{"formula": "Mg3SeS2", "sg": "Immm", "case": "S self-interstitial, under the most favorable growth conditions for the defect", "xc": "r²SCAN with HSE06 band edges", "defect formation energy E^f for a mid-gap Fermi level [eV]": 2.42}
{"formula": "Co4SbAs3", "sg": "Pm", "case": "121Sb Mössbauer spectrum", "xc": "DFT (r2SCAN)", "δ_IS (Sb, rel. to InSb) [mm/s]": 1.11, "Sb quadrupole interaction eQV_zz [mm/s]": -5.36, "antimony electric field gradient (V_zz) [×10²¹ V/m²]": 12.2, "antimony electric field gradient (EFG) asymmetry parameter": 0.54}
{"formula": "PtSi on Si(001), with segregated W", "xc": "r²SCAN with HSE06 band edges", "remark": "this method failed its lab check", "Schottky barrier to the conduction band [eV]": 0.55, "Schottky barrier to the valence band [eV]": 0.57}
{"formula": "HfTaZnGa", "sg": "I-4m2", "xc": "DFT (PBEsol)", "elastic constant C13 [GPa]": 112.7, "elastic constant C33 [GPa]": 199.4, "elastic constant C44 [GPa]": 114.4, "Poisson's ratio (Voigt–Reuss–Hill average)": 0.301, "aggregate compressional wave velocity V_P [km/s]": 4.372, "polycrystalline shear wave velocity [km/s]": 2.331}
{"formula": "CsNaRhCl6", "sg": "P312", "xc": "hybrid DFT (HSE06)", "largest sphere-integrated Rh moment magnitude [μB]": 0.68}
{"formula": "SrCuAuSn2", "sg": "I-4m2", "xc": "DFT (r2SCAN)", "ε_2 at 0.5 eV excluding the intraband (Drude) term": 27, "ε_2 at 0.75 eV excluding the intraband (Drude) term": 17, "ε_2 at 1 eV excluding the intraband (Drude) term": 11, "ε_2 at 1.25 eV excluding the intraband (Drude) term": 9.1, "ε_2 at 1.5 eV excluding the intraband (Drude) term": 7.5, "ε_2 at 2 eV excluding the intraband (Drude) term": 14}
{"formula": "SiO2 (silicon dioxide)", "sg": "Cc", "case": "biaxial ε_∥ = +0.75%, (001) plane", "xc": "DFT (PBEsol)", "mean atomic volume [Å³/atom]": 15.7, "expt.": "unstrained SiO2 (Cc): volume 14.65 Å³/atom (diffraction)"}
{"formula": "Sc4TiSb5", "sg": "I4/mmm", "xc": "DFT (r2SCAN)", "ρλ product along the least favorable axis [×10⁻¹⁶ Ω m²]": 42.1}
{"formula": "InAl2P2As", "sg": "I-4m2", "xc": "hybrid DFT (HSE06)", "calculated min. direct gap [eV]": 2.508}
{"formula": "ScAsO3", "sg": "R3m", "xc": "r²SCAN shifted to the HSE06 gap", "ordinary-ray index of refraction at a wavelength of 589 nm": 1.99, "refractive index at 589 nm for light polarized along c": 1.89}
{"formula": "Sr2Cu2HfS5", "sg": "C2/m", "xc": "hybrid DFT (HSE06)", "calculated E_g^dir [eV]": 1.33, "calculated band gap with SOC [eV]": 1.06, "calculated direct band gap with SOC [eV]": 1.33}
{"formula": "α-PtO2", "sg": "P-3m1", "case": "electrons", "xc": "HSE06 with spin–orbit coupling", "peak τ-scaled power factor σS²/τ at 300 K [×10¹⁰ W/(m K² s)]": 26, "peak τ-scaled power factor σS²/τ at 600 K [×10¹⁰ W/(m K² s)]": 71, "peak τ-scaled power factor σS²/τ at 900 K [×10¹⁰ W/(m K² s)]": 110}
{"formula": "La3CuO5", "sg": "P3m1", "xc": "DFT (r2SCAN)", "volumetric mass density [g/cc]": 5.98, "energy above the convex hull of competing phases [meV atom⁻¹]": 36, "cohesion energy [eV/atom]": 6.45, "Fermi-level density of states [per eV per atom]": 0.13}
{"formula": "ε-vanadium oxyphosphate", "sg": "Cc", "xc": "DFT (r2SCAN)", "remark": "signs depend on the cell's orientation", "electronic term of the EO tensor element r33 [pm/V]": 3.89, "electronic term of the EO tensor element r11 [pm/V]": 4.20, "electronic term of the EO tensor element r51 [pm/V]": 1.09, "electronic term of the EO tensor element r42 [pm/V]": 0.81, "electronic term of the EO tensor element r31 [pm/V]": -0.66, "electronic term of the EO tensor element r62 [pm/V]": 0.51}
{"formula": "GaAlN2", "sg": "Pmc21", "case": "N self-interstitial", "xc": "r²SCAN with HSE06 band edges", "remark": "further charges may be stable", "acceptor ionization energy (0/-1) [eV]": 2.87, "E_c − ε(0/-1) [eV]": 1.51}
{"formula": "MgPd2Ag6", "sg": "C2/m", "xc": "DFT (r2SCAN)", "magnesium electric field gradient (V_zz) [×10²¹ V/m²]": 0.82, "magnesium electric field gradient (EFG) asymmetry parameter": 0.21, "magnitude of C_Q(Mg) [MHz]": 3.96, "frequency of the uppermost Mg NQR line [MHz]": 1.18, "palladium electric field gradient (V_zz) [×10²¹ V/m²]": -2.82, "palladium electric field gradient (EFG) asymmetry parameter": 0.13}
{"formula": "C12H9F3N2Si", "sg": "P-1", "xc": "r²SCAN+rVV10", "average volume of nitrogen atoms by Bader partitioning [Å³]": 12.1, "average volume of hydrogen atoms by Bader partitioning [Å³]": 6.2, "average volume of silicon atoms by Bader partitioning [Å³]": 3.1, "average volume of carbon atoms by Bader partitioning [Å³]": 11.0, "average volume of fluorine atoms by Bader partitioning [Å³]": 16.7}
{"formula": "(010) Ag2Al surface", "sg": "Cm", "case": "5.8 Å slab", "xc": "DFT (PBEsol)", "remark": "doubtful", "electronic density of states near the Fermi level (within about 0.2 eV) [states/eV per atom]": 0.265}
{"formula": "Cu2ZnSiS2Se2", "sg": "Fmm2", "case": "under biaxial strain of -3% in the (001) plane, other dimensions fixed", "xc": "DD-r²SCANH", "calculated min. direct gap [eV]": 2.446}
{"formula": "In2CrSbO8", "sg": "Cmmm", "xc": "r²SCAN with spin–orbit coupling", "μ_orb of Cr (spins ∥ b) [μB]": -0.011, "orbital moment of Cr for c-axis magnetisation [μB]": -0.016}
{"formula": "Ca2CuZn6", "sg": "P-3m1", "xc": "DFT (r2SCAN)", "calcium electric field gradient (V_zz) [×10²¹ V/m²]": 0.41, "calcium electric field gradient (EFG) asymmetry parameter": 0.00, "magnitude of C_Q(Ca) [MHz]": 0.408, "frequency of the uppermost Ca NQR line [MHz]": 0.087, "copper electric field gradient (V_zz) [×10²¹ V/m²]": 0.19, "copper electric field gradient (EFG) asymmetry parameter": 0.00}
{"formula": "Ar", "sg": "Im-3m", "case": "at 2 GPa", "xc": "SCAN0", "calculated min. direct gap [eV]": 11.74, "expt.": "Ar (solid, Fm-3m) at ambient pressure: band gap 14.17 eV (Wannier exciton series limit, exciton absorption spectra)"}
{"formula": "Sc3C4", "sg": "P4/mnc", "case": "T = 300 K", "xc": "DFT (r2SCAN)", "remark": "metallic, and in good metals electrons carry most of the heat; the lattice part leaves out scattering by electrons, so may be too high", "κ_L [W/m-K]": 7.7, "isotopically pure lattice thermal conductivity [W/m-K]": 7.7, "lattice thermal conductivity of a polycrystal with 100 nm grains [W/m-K]": 5.0, "lattice heat diffusivity [mm²/s]": 3.1, "isochoric heat capacity per unit volume [MJ/(m³ K)]": 2.47, "mode-heat-capacity-weighted average anharmonic linewidth as a percentage of frequency": 1.1}
{"formula": "Ag2HgGeSeS3", "sg": "Cm", "xc": "r²SCAN with spin–orbit coupling", "remark": "The undoped crystal's own electrons and holes change the coefficient by 10 μV/K or more up to 10¹⁹ per cm³ at 600 K and up to 10²⁰ at 900 K, and the second set's often at heavier doping and lower temperature too. Those values, of which some even have their sign reversed, hang on the gap, and on giving electrons and holes the same relaxation time. r2SCAN usually makes a gap too narrow. HSE06 gives these bands a gap of 1.04 eV", "intrinsic Seebeck coefficient along the direction of highest electrical conductivity at 300 K [μV K⁻¹]": -371, "intrinsic Seebeck coefficient along the direction of highest electrical conductivity at 600 K [μV K⁻¹]": -158, "intrinsic Seebeck coefficient along the direction of highest electrical conductivity at 900 K [μV K⁻¹]": -102, "intrinsic S at T = 300 K along the principal axis with the second-largest σ [μV K⁻¹]": -649, "intrinsic S at T = 600 K along the principal axis with the second-largest σ [μV K⁻¹]": -310, "intrinsic S at T = 900 K along the principal axis with the second-largest σ [μV K⁻¹]": -210}
{"formula": "(10-11) Sc3SbTe2 surface", "sg": "R-3m", "xc": "r²SCAN+rVV10", "specific surface energy [J m-2]": 1.03}
{"formula": "kermesite (Sb2OS2)", "sg": "P-1", "xc": "r²SCAN+rVV10 shifted to the HSE06 gap", "calculated E_onset − E_g [eV]": 0.32, "direct optical absorption onset E_onset at 10 μm⁻¹ [eV]": 3.04, "direct absorption coefficient at 589 nm [per μm]": 0.51, "ideal PCE at 0.5 μm absorber thickness (direct transitions only) [%]": 17.8}
{"formula": "Sr6Ir(CN2)2N3", "sg": "P21212", "xc": "DFT (r2SCAN)", "number of electrons in occupied 5d states per Ir atom": 7.7, "DOS-weighted average of E − E_VBM over occupied Ir 5d states [eV]": -2.43, "number of electrons in occupied 2p states per C atom": 2.0, "DOS-weighted average of E − E_VBM over occupied C 2p states [eV]": -7.28, "number of electrons in occupied 2p states per N atom": 4.3, "DOS-weighted average of E − E_VBM over occupied N 2p states [eV]": -3.82}
{"formula": "(10-10) MgAgCl3 surface", "sg": "P-31m", "case": "22.7 Å slab", "xc": "hybrid DFT (HSE06)", "E_vac − E_CBM [eV]": 3.69}
{"formula": "Li2CaTiO4", "sg": "P3121", "xc": "hybrid DFT (HSE06)", "calculated E_g^dir [eV]": 6.37}
{"formula": "Na17Ba14CaN6", "sg": "P-1", "xc": "DFT (r2SCAN)", "C44 [GPa]": 4.5, "C55 [GPa]": 3.1, "C66 [GPa]": 3.8, "C14 [GPa]": -0.1, "C15 [GPa]": 0.9, "C16 [GPa]": 1.7}
{"formula": "ST12 germanium", "xc": "HSE06 with spin–orbit coupling", "Seebeck coefficient α at 600 K without doping [μV K⁻¹]": -315, "Seebeck coefficient α at 900 K without doping [μV K⁻¹]": -230}
{"formula": "Fe3GaN", "sg": "R-3m", "xc": "r²SCAN with spin–orbit coupling", "orbital moment of Fe for c-axis magnetisation [μB]": 0.051, "orbital magnetic moment of iron with spins along the a axis [μB]": 0.044}